Simulation summary

tetragonal Ta$_{2}$FeCoIr$_{2}$Zn$_{2}$ (space group P$\bar{4}$m2) by r²SCAN => mean Ta Bader volume 12.9 Å^3, mean Fe Bader volume 12.2 Å^3, mean Co Bader volume 12.4 Å^3, mean Ir Bader volume 20.3 Å^3, mean Zn Bader volume 11.1 Å^3
orthorhombic niobyl phosphate (NbO(PO$_{4}$)) (space group Pna2$_{1}$) by HSE => theoretical minimum direct energy gap 3.91 eV, theoretical band gap including spin-orbit coupling 3.89 eV
tetragonal ZrNi$_{2}$Si$_{2}$ (space group I4/mmm) by LDA => mean atomic volume 13 A^3/atom [lab value: volume = 13.61 Å³/atom (diffraction)]
orthorhombic GdB (space group Cmcm) by r²SCAN => mass density 7.30 g/cm3, formation energy ΔE$_{cp}$ relative to the most competing phases 10 meV per atom, cohesive energy E$_{c}$ 5.52 eV per atom, density of states at the Fermi energy 0.45 per eV per atom
cubic barium hexafluorogermanate (BaGeF$_{6}$) (space group Fm$\bar{3}$m) by r²SCAN => modulus of rigidity 15.7 GPa, E 42.4 GPa, Poisson's ratio 0.35, mass density 3.18 g/cm3, bulk modulus B 46.1 GPa, universal elastic anisotropy index 12 [lab value: BaGeF6 (R-3m): density = 4.56 g/cm³]
MnZrSe4 (space group C2/m), at 600 K by r2SCAN+rVV10 => frequency ω at which the normalized cumulative κ$_{L}$ reaches 50% 42 cm^-1, frequency ω at which the normalized cumulative κ$_{L}$ reaches 90% 103 cm^-1
Fe(110) on top of Y$_{2}$SiO$_{5}$($\bar{1}$11) (X2 oxyorthosilicate type) by r2SCAN+rVV10 => interlayer distance at the interface 1.70 Å
Ga5AlNP5 (space group Cm) by v2-sregTM => theoretical energy gap 0.0 eV
orthorhombic Fr$_{2}$NpO$_{3}$ (space group Cmc2$_{1}$) by r2SCAN+U => saturation magnetization 0.23 T
tetragonal Sn(110)/tetragonal WSi$_{2}$(101) by r2SCAN+rVV10 => work of separation 1.99 J/m², shortest film–substrate distance 2.75 Å, work function difference (Sn minus WSi$_{2}$) -0.64 eV
Co2CuSi2 (space group P4/mbm) by GGA-PBEsol => mean atomic volume 11 A^3/atom
hexagonal C(0001)/rock-salt TbN(100) by r2SCAN+rVV10 (remark: this method failed a lab check: work of separation) => work of separation 0.491 J/m²
NbMoS3Se (space group P1) by r2SCAN+D3(BJ) => density of states within about 0.4 eV of the Fermi energy 0.460 states/eV per atom
orthorhombic Cu$_{3}$ZnGa (space group Cmcm) by r²SCAN => width of the photon-energy range with hyperbolic dispersion 0.00 eV, absorptive part ε$_{2}$ of the interband dielectric function averaged from 800 to 2500 nm 23
tetragonal BaRuAs (space group P4/nmm) by r2SCAN+rVV10 => density of states at the Fermi level 0.62 per eV per atom
triclinic C$_{4}$H$_{6}$Cl$_{10}$Ge$_{4}$ (space group P$\bar{1}$) by HSE06+D3 => lattice parameter a 6.410 Å, cell parameter along the b axis 8.541 Å, length of lattice vector c 9.353 Å, mass density 2.333 g/cm3, mean nearest-neighbour (NN) spacing 1.669 Å, minimum distance from C to its nearest neighbors 1.093 Å
scacchite (manganese chloride) by rev-vdW-DF2 (remark: in its own antiferromagnetic order) => magnetic moment per atom 0.0 μB/atom
trigonal Pd$_{2}$Cu$_{7}$ (space group P$\bar{3}$1m) by r²SCAN => modulus of rigidity 54.9 GPa, E 149 GPa, Poisson's ratio 0.35, mass density 9.82 g/cm3, bulk modulus B 168 GPa, universal elastic anisotropy index 1.5
tetragonal Cu$_{2}$CdSiS$_{4}$ (space group I$\bar{4}$2m), holes in the valence band by r2SCAN + SOC => Seebeck coefficient at 300 K and a carrier concentration of 1e+18 cm⁻³ 607 uV/K, Seebeck coefficient at 300 K and a carrier concentration of 1e+19 cm⁻³ 412 uV/K, Seebeck coefficient at 300 K and a carrier concentration of 1e+20 cm⁻³ 239 uV/K, Seebeck coefficient at 300 K and a carrier concentration of 1e+21 cm⁻³ 116 uV/K
monoclinic LiBeB (space group P2$_{1}$/m) by r²SCAN => 300 K resistivity of 8-nm-wide square nanowires from r2SCAN, corrected for spin-orbit interaction where applicable 25.6 micro-ohm cm, τ$_{Drude}$ (300 K, r2SCAN, SOC-corrected where applicable) 23.2 fs, Ziman resistivity ρ$_{e}$-ph at T = 77 K (r²SCAN plus SOC correction, if any) 0.53 micro-ohm cm, plasma frequency (r2SCAN, with any SOC correction) 4.08 eV, d ln ρ$_{e}$-ph/dT at T = 300 K (r2SCAN, SOC-corrected where applicable) 0.504 % per K, electrical resistivity anisotropy ratio (max/min) 1.34
glassy SnO$_{2}$, oxygen self-interstitial, mean over sites by HSE (remark: this method failed its lab check; a learned potential made the glass; often metastable) => (-/0) acceptor level above the valence band 2.39 eV, (-/0) acceptor level below the conduction band -0.08 eV
rhombohedral KCoF$_{6}$ (space group R$\bar{3}$m) by r2SCAN+U => formation energy from the elements -2.0 eV per atom
rhombohedral Bi$_{2}$InTe$_{4}$ (space group R$\bar{3}$m) by r2SCAN+rVV10 => formation energy from the elements -0.3 eV per atom
P63/mmc Er(10-11) on C2/c ZnSiO3(110) by r2SCAN+rVV10 => shortest film–substrate distance 2.18 Å, interface dipole (ID) -1.02 eV